Computed values

Formula & Symmetry & Theory & Remark & Formation energy per atom [eV atom⁻¹] & lab value \\
\hline
ZrNiSi3 & Cmmm & DFT (r2SCAN) & - & -0.63 & - \\
CsHg$_2$Br & P2$_1$/m, No. 11 & r²SCAN+rVV10 & - & -0.88 & - \\
SiGe$_4$C & P3m1, No. 156 & SCAN & - & 0.43 & - \\
Pt6In & R-3 & hybrid DFT (HSE06) & - & -0.15 & - \\
Zr$_4$BiSbP$_2$ & P$\bar{6}$m2, No. 187 & DFT (r2SCAN) & - & -1.21 & - \\
AgPuSnCl$_6$ & P$\bar{3}$1c, No. 163 & r²SCAN+U & - & -1.57 & - \\
rhombohedral Bi2Se3 & R-3m & r²SCAN+rVV10 & - & -0.44 & formation enthalpy = -139 kJ/mol (at 298 K, by electromotive force measurements) \\
AgIn15Sn16O56 & R-3 & DFT (r2SCAN) & - & -1.72 & - \\
DyAl$_3$Cl$_{12}$ & P3$_1$12, No. 151 & r²SCAN+rVV10 & - & -2.03 & - \\
Cs$_2$Rh$_2$CuZnAs$_2$S$_2$ & P$\bar{4}$m2, No. 115 & DFT (r2SCAN) & - & -0.82 & - \\
Rh$_2$AgZn$_3$ & Cmmm, No. 65 & BEEF-vdW & - & -0.33 & - \\
pyrite-type iridium oxide & - & MS-PBEl & doubtful: it includes the strain energy of another functional's geometry & -0.48 & IrO2 (P42/mnm): formation enthalpy = -243 kJ/mol (298 K, Barin thermochemical tables) \\